optB86b-vdW run on B2 YRh (Pm-3m) finished: formation energy = -0.9 eV atom⁻¹; vs measured: formation enthalpy = -152 kJ/mol